Simulation summary

hcp lutetium, (112̄0) in-plane biaxial strain of +2% | PET-OMat-S (machine-learned potential) | atomic volume: 30.4 Å^3/atom; vs expt.: unstrained Lu (P63/mmc): volume = 29.50 Å³/atom (diffraction)
potassium tetrafluorobromate in I4/mcm, O incorporated on the F sublattice (OF), substituted fraction x = 1/16 | GW (G0W0 from r2SCAN) (remark: doubtful) | calculated largest energy gap near the Fermi level: 4.806 eV
NiMo₇ in P4/mmm | EAM (force field) (remark: without LO-TO splitting) | highest Γ-point phonon frequency: 284 cm^-1
Fe2P-type Pt₂Ge in P6̄2m | r2SCAN+SOC (remark: The undoped crystal's own electrons and holes change the coefficient by 10 μV/K or more up to 10²¹ per cm³ at 300 K, up to 10²¹ at 600 K and up to 10²¹ at 900 K, and the second set's often at heavier doping and lower temperature too. Those values hang on the overlap, and on giving electrons and holes the same relaxation time. HSE06 gives these bands no gap) | relaxation-time-normalized electrical conductivity of the undoped crystal parallel to the a axis at 300 K: 250 ×10¹⁸ per Ω m s | relaxation-time-normalized electrical conductivity of the undoped crystal parallel to the a axis at 600 K: 250 ×10¹⁸ per Ω m s | relaxation-time-normalized electrical conductivity of the undoped crystal parallel to the a axis at 900 K: 250 ×10¹⁸ per Ω m s | intrinsic σ/τ along c at 300 K: 470 ×10¹⁸ per Ω m s | intrinsic σ/τ along c at 600 K: 460 ×10¹⁸ per Ω m s | intrinsic σ/τ along c at 900 K: 460 ×10¹⁸ per Ω m s
rutile tin dioxide, pair made of F incorporated on the O sublattice and a Sn vacancy (FO–VSn) | HSE06 (remark: the host may rearrange around F_O–v_Sn(+1); the host may rearrange around F_O–v_Sn(0); F_O–v_Sn can rearrange into a lower defect) | (0/+) donor level above the valence band: 1.54 eV | (0/+) donor level below the conduction band: 1.30 eV
Ge₂SiS₆ in Ibam | r2SCAN+SOC | undoped electrical conductivity over relaxation time at 900 K: 4.1e-05 ×10¹⁸ per Ω m s
Ti₂PdNi₃Al₂ in P4̄m2, strained +1.5% in shear between [001] and [100] | r2SCAN | softest optical mode frequency at q = 0 (negative if unstable): 70.70 cm^-1
LaWB₄ in Cmmm, (110)-oriented surface | r2SCAN | WF: 3.38 eV
AcBi₂ in Cmce | r2SCAN+rVV10 | E_form: -0.85 eV/atom
PtP₂O₆ in Pmna, C incorporated on the O sublattice (CO), 4g site at (0.25, 0.35, 0.25) | r2SCAN with HSE06 band edges (remark: further charges may be stable) | PL FWHM (300 K, electron capture, initial charge 0): 0.59 eV
Ra₂RhNbO₆ in Fm3̄m | HSE06 | calculated band gap: 2.67 eV
C₂H₅N₃NaO₄PS in P1̄ | r2SCAN+rVV10 | shortest O–H bond length: 0.97 Å | shortest N–H bond length: 1.03 Å | shortest C–O bond length: 1.24 Å | shortest P–O bond length: 1.51 Å | shortest P–S bond length: 1.94 Å | shortest Na–O bond length: 2.31 Å
forsterite (magnesium orthosilicate) | r2SCAN (on a learned potential's structures, which DFT didn't relax again where its forces were small, with any size correction from that potential's own relaxations) | diffusion barrier of interstitial copper along the most favourable path: 0.982 eV
NiSbSe in Pmn2₁ | r2SCAN | magnetization M: 0.09 μB/atom
GaMoO₃ in C2/c | r2SCAN+U | √⟨u²⟩ per Cartesian component for Ga at 0 K: 0.037 Å | √⟨u²⟩ per Cartesian component for Mo at 0 K: 0.033 Å | √⟨u²⟩ per Cartesian component for O at 0 K: 0.056 Å
V₄GaSnC₂ in P6̄m2 | r2SCAN | partial DOS of V 3d states at EF per eV and V atom: 1.01 | partial DOS of Ga 4s states at EF per eV and Ga atom: 0.021 | partial DOS of Ga 4p states at EF per eV and Ga atom: 0.13 | partial DOS of Sn 5s states at EF per eV and Sn atom: 0.066 | partial DOS of Sn 5p states at EF per eV and Sn atom: 0.17 | partial DOS of C 2p states at EF per eV and C atom: 0.067
thallium(I) nitrate in R3m | SevenNet-0 (machine-learned potential) | bulk modulus B0: 16 GPa; vs expt.: TlNO3 (Pnma): bulk modulus = 23.5 GPa
CuZnP₂O₇ in P1̄ | r2SCAN | shortest P–O bond length: 1.50 Å | shortest Cu–O bond length: 1.93 Å | shortest Zn–O bond length: 2.01 Å
WAl₅ in R32 | PET-MAD-S 1.6 (machine-learned potential) | softest optical mode frequency at q = 0 (negative if unstable): 154.8 cm^-1
BaAg₅Se₄ in Immm | r2SCAN+rVV10 | ρλ along the worst axis: 293 ×10⁻¹⁶ Ω m²
SrCaCo(PO₄)₂ in P1̄, neutral O vacancy (VO) | r2SCAN+U | M_tot(with vacancy) − M_tot(pristine): 0.00 Bohr magnetons
Tl₂CeUS₄ in P2/m | r2SCAN+rVV10 | energy offset ΔE to the next same-spin valence band: 0.00 eV
Ca₂AuSn in P4/mmm | BLYP (remark: doubtful) | ⟨vF⟩: 7.104 10⁵ m/s
Co5Pd in P4/mmm, +3% biaxial strain in the (110) plane | PBEsol | atomic volume: 11.4 Å^3/atom
Ba₂GaSe₄ in P2₁/c | PBE | a-axis lattice constant: 13.359 Å | cell parameter along the b axis: 6.520 Å | unit-cell parameter c: 20.988 Å | lattice angle β: 104.32 degrees; vs expt.: a = 13.239, b = 6.431, c = 20.643 Å (single crystal, single-crystal X-ray diffraction, on the paper's own axes)
TiS₃ monolayer in contact with Rh(111) | r2SCAN+rVV10 (remark: the sheet didn't stay whole) | work of separation without relaxation: 2.853 J/m² | equilibrium interlayer distance deq: 2.158 Å | contact work function: 5.261 eV | shift of the vacuum level caused by the 2D overlayer: -0.289 eV
BaGeF₆(112̄0)/GeSe(100) junction | r2SCAN+rVV10 with HSE06 band edges | valence band offset Ev(BaGeF₆) − Ev(GeSe): -5.91 eV | conduction band offset Ec(BaGeF₆) − Ec(GeSe): 1.31 eV
Ru2Si in Pnma | r2SCAN | elastic constant C11: 380 GPa | elastic constant C12: 198 GPa | elastic constant C13: 200 GPa | elastic constant C22: 444 GPa | elastic constant C23: 235 GPa | elastic constant C33: 454 GPa
MnCo₂ in P3̄m1 | r2SCAN | mean on-site interatomic force constant (IFC) for Mn: 187 N/m | mean on-site interatomic force constant (IFC) for Co: 153 N/m
K₃Sr₃AlP₄ in P6₃mc | r2SCAN+rVV10 | energy above hull (E_hull): 0.0 meV/atom | cohesive energy Ec: 3.39 eV/atom | density: 2.81 g/cm³
Zr₂As₂O in C2/m | AM05 | atomic volume: 19.2 Å^3/atom
HgIn4As4Se in R3m, Li on Hg's site, in the growth that favours it most | r2SCAN+rVV10 with HSE06 band edges | energy of formation for net charge 0 with the electron chemical potential at the VBM: 1.09 eV | energy of formation for net charge -1 with the electron chemical potential at the VBM: 1.12 eV